DFT results

MACE-MPA-0+D3(BJ) (machine-learned potential) gives TiSiO4 (I4_1/a, #88) a volume per atom of 9 Å³ per atom.
r²SCAN+rVV10 predicts that C20H20CoN6O10 (P-1) has a smallest carbon–carbon separation d_min of 1.36 Å and a nearest-neighbour bond length d(Co–N) of 2.06 Å.
r²SCAN+rVV10 predicts that the TiN(100)/Cs2O(0001) interface (remark: this method failed a lab check: work of separation) has a W_sep of 0.374 J m-2.
r2SCAN gives Ca3Y5Se8 (R-3m, #166) a daylight transmission at 10 nm thickness of 87 %, a width of the hyperbolic frequency range of 0.00 eV and an absorptive part ε2 of the interband dielectric function averaged from 800 to 2500 nm of 8.1.
r2SCAN gives YMnPt6 (P4/mmm, #123) (remark: metallic, and in good metals electrons carry most of the heat) a Pugh's ratio B/G of 2.65, a compressional wave velocity of 4.24 km/s, a vt of 2.12 km/s, an average elastic wave velocity vm of 2.38 km/s, a Debye characteristic temperature of 281 K and a minimum lattice thermal conductivity κ_min of 0.74 W/mK.
r²SCAN+rVV10 gives Th3PaSe4 (I4/mmm, #139) a R at λ = 450 nm of 25 %, a R at λ = 550 nm of 58 %, a R at λ = 633 nm of 71 % and a R at λ = 650 nm of 72 %.
r2SCAN predicts that V4Mo2Cr3 (P-3m1, #164) has a real relative permittivity (n² − k²) at 633 nm of 1.6 and an imaginary dielectric function ε2(633 nm) of 35.
r²SCAN with HSE06 band edges gives Ti_i in TiSn2O4 (P4_2/mbc, #135) a photoluminescence linewidth at room temperature for recombination of a valence-band hole with the defect in charge state +3 of 0.50 eV.
r2SCAN gives Ba2Pd4Sn3As (P-4m2, #115) a N_5d(EF) of Ba in states/(eV·Ba atom) of 0.50, a N_4d(EF) of Pd in states/(eV·Pd atom) of 0.25, a N_5s(EF) of Sn in states/(eV·Sn atom) of 0.043, a N_5p(EF) of Sn in states/(eV·Sn atom) of 0.70, a N_4s(EF) of As in states/(eV·As atom) of 0.024 and a N_4p(EF) of As in states/(eV·As atom) of 0.28.
r2SCAN gives Li2ScIO6 (R3, #146) a main component Vzz of the EFG tensor at Sc of -0.31 ×10²¹ V/m², a scandium electric field gradient (EFG) asymmetry parameter of 0.00, an absolute value of the nuclear quadrupole coupling constant of scandium of 1.66 MHz, a frequency of the uppermost Sc NQR line of 0.355 MHz, a main component Vzz of the EFG tensor at I of -0.99 ×10²¹ V/m² and an iodine electric field gradient (EFG) asymmetry parameter of 0.00.
r2SCAN gives La2IrPt3Ge4 (P-4m2, #115) a N_5d(EF) of La in states/(eV·La atom) of 0.73, a N_4f(EF) of La in states/(eV·La atom) of 0.10, a N_5d(EF) of Ir in states/(eV·Ir atom) of 1.03, a N_5d(EF) of Pt in states/(eV·Pt atom) of 0.36, a N_4s(EF) of Ge in states/(eV·Ge atom) of 0.061 and a N_4p(EF) of Ge in states/(eV·Ge atom) of 0.36.
r2SCAN gives AgBi2PtO6 (R3) a R at λ = 450 nm of 26 %, a R at λ = 550 nm of 24 %, a R at λ = 633 nm of 24 % and a R at λ = 650 nm of 24 %.
Experiment gives KNbS2 (P63/mmc) a volume of 19.65 Å³/atom (diffraction). self-consistent phonons (a learned potential corrected by r²SCAN, on DFT's structure as the potential relaxed it when warm) gives KNbS2 (P2_1/m, #11) a vibrational free energy at room temperature from SCPH with an r2SCAN-corrected potential of -3.0 meV atom⁻¹, a SCPH volume V at room temperature with an interatomic potential corrected to the r2SCAN level of 20.93 Å³ per atom and a degree of anharmonicity at room temperature (SCPH, machine-learned potential corrected to r2SCAN) of 0.21.
r²SCAN+U predicts that Bi3NiMn2O9 (C2/c, #15) has a nearest-neighbour bond length d(Mn–O) of 1.92 Å, a nearest-neighbour bond length d(Ni–O) of 2.02 Å and a nearest-neighbour bond length d(Bi–O) of 2.31 Å.
r²SCAN+DMFT at 600 K gives BaSrFe4O8 (P-31m, #162) (double counting: following, kelvin: 600) a magnetic-ion character at the poorer band edge in DMFT, set to 0 if gapless or if a wide band determines the gap of 57 %.
r²SCAN+rVV10 predicts that Fm-3m Pt(110) on Pnnm Bi2O2S(021) has a d_min (film–substrate) of 2.05 Å and an interface dipole potential step ΔV of 1.17 eV.